First-principles data

Ti₂VGa₂ intermetallic [P4/mbm] by r²SCAN -> atomic volume 15.9 Å³ per atom
tantalum(II) oxide (TaO) [R3̄m] by MACE-MPA-0 (machine-learned potential) (remark: without LO-TO splitting) -> highest Γ-point phonon frequency 322 cm-1
palladium phosphide sulfide (PdPS) [Pbcn] by HSE06 -> calculated Eg^dir 1.97 eV, calculated fundamental gap including spin–orbit effects 1.81 eV [observed: band gap = 1.4 eV (single crystal, 300 to 450 K, thermal gap, twice the activation energy, resistivity vs temperature)]
TiTa₂Ru₅B₂ (titanium tantalum ruthenium boride) [P4/mbm] by r²SCAN (remark: metallic, and in good metals electrons carry most of the heat) -> B/G 1.75, longitudinal elastic wave velocity (vl) 6.52 km s⁻¹, transverse speed of sound 3.71 km s⁻¹, mean acoustic wave velocity 4.13 km s⁻¹, Debye temperature TD 524 K, κ_min 1.4 W/m·K
InGa3N4 [P-43m], interstitial H by HSE06 -> transition level ε(1+/0) measured from the VBM 2.13 eV, donor ionization energy (1+/0) 0.02 eV
Sr₂O(CN₂) [R3̄m], F_O center by r²SCAN with HSE06 band edges (remark: further charges may be stable) -> number of unpaired electrons in the +1 charge state 0.00, number of unpaired electrons in the 0 charge state 1
film of hexagonal CdSe(112̄0) on tetragonal Ba₄Sb₂O(101) by r²SCAN+rVV10 with HSE06 band edges -> ΔEv (CdSe relative to Ba₄Sb₂O) -1.55 eV, ΔEc (CdSe relative to Ba₄Sb₂O) -1.05 eV
C₁₁H₁₄N₂O₅ [P1̄] by r²SCAN+rVV10 -> atomic volume 9.1 Å³ per atom
Y₂Co₄InGe₃ (yttrium cobalt indium germanide) [P4̄m2] by r²SCAN -> Y 4d PDOS per atom integrated over occupied states 2.1, Y 4d-band center vs. EF (occupied states) -2.56 eV, Co 3d PDOS per atom integrated over occupied states 7.9, Co 3d-band center vs. EF (occupied states) -1.83 eV, In 5s PDOS per atom integrated over occupied states 1.1, In 5s-band center vs. EF (occupied states) -6.33 eV
dimagnesium silicide (Mg₂Si) [Fm3̄m] by r²SCANh (remark: without LO-TO splitting) -> highest Γ-point phonon frequency 286 cm-1 [observed: highest zone-centre phonon = 267 cm⁻¹ (at 300 K)]
Au₂SbF₈ [C2/m] by r²SCAN+rVV10 -> average Au Bader charge 0.89 e, average Sb Bader charge 3.41 e, average F Bader charge -0.65 e
MgNb₂Ni₃ intermetallic [P4/mmm], biaxial ε∥ = -1.6%, (001) plane by r²SCAN -> frequency of the lowest Γ-point optical mode (negative values denote imaginary frequencies) 98.22 cm-1
cobalt phosphosulphide (CoPS) [Pca2₁] by r²SCAN -> k²_max (thickness-shear mode) 0.0 %, maximum effective transverse piezoelectric coefficient e31,f 0.19 C/m2, maximum piezoelectric energy-harvesting figure of merit (FOM) 0.19 GPa
FePd2F8 [C2/m] by r²SCAN+U -> atomic volume 12.8 Å³ per atom
Ba2ZrSnO6 [Fm-3m] by r²SCAN -> average Ba Bader charge 1.58 e, average Zr Bader charge 2.64 e, average Sn Bader charge 2.56 e, average O Bader charge -1.39 e
NbFe₄Pd intermetallic [F4̄3m] by r²SCAN -> elastic modulus c11 270 GPa, elastic modulus c12 139 GPa, elastic modulus c44 112 GPa
potassium tetrathioantimonate (K₃SbS₄) [I4̄3m] by r²SCAN+rVV10 and r²SCAN -> Raman shift of the strongest line 345 cm-1, area percentage of the strongest Raman peak 58, scattering efficiency of the strongest Raman-active phonon 1300 ×10⁻⁹ per cm per sr, combined scattering efficiency of all Raman-active modes 2300 ×10⁻⁹ per cm per sr, average high-frequency dielectric constant ε∞ 3.80
CaV₂O₄ (calcium vanadium oxide) [Fddd] by r²SCAN+U -> electron effective mass m* 4.30 m_e
Hf5BN4 [I4/m] by r²SCAN -> Drude plasma frequency 6.09 eV, Fermi velocity vF (rms) 8.75 ×10⁵ m/s, product of resistivity and mean free path 12.0 ×10⁻¹⁶ Ω m², ħω_p,min 5.63 eV, largest principal plasma frequency 6.93 eV, resistivity–mean free path product along the best axis 9.43 ×10⁻¹⁶ Ω m²
Ba₂CoPtN (barium cobalt platinum nitride) [P4/mmm], external pressure of 6 GPa by PBEsol+DMFT -> maximum long-time d-shell magnetic moment in the paramagnetic phase 1.451 μB, maximum short-time (τ = 0) d-shell moment 1.869 μB
rock-salt manganous oxide (100) surface [Fm3̄m], MnO-terminated, with MnO beneath by r²SCAN+U -> bulk CBM minus lowest unoccupied surface-state energy 0.16 eV, isotropic surface stress f (tensile positive) 3.5 N/m
CuPaSe₃ (copper protactinium selenide) [Cmcm] by r²SCAN -> enthalpy of formation -1.13 eV per atom
K₂TeS₂ [Cmc2₁], cell parameters taken from Rb₂TeS₂ by HSE06 (remark: without LO-TO splitting) -> highest Γ-point phonon frequency 355 cm-1
BiSb₃O₉ [P2₁/m], N_O center, Wyckoff position 4f (0.27, 0.54, 0.47) by r²SCAN with HSE06 band edges -> PL band width W(300 K) for electron capture by the 0 state 0.58 eV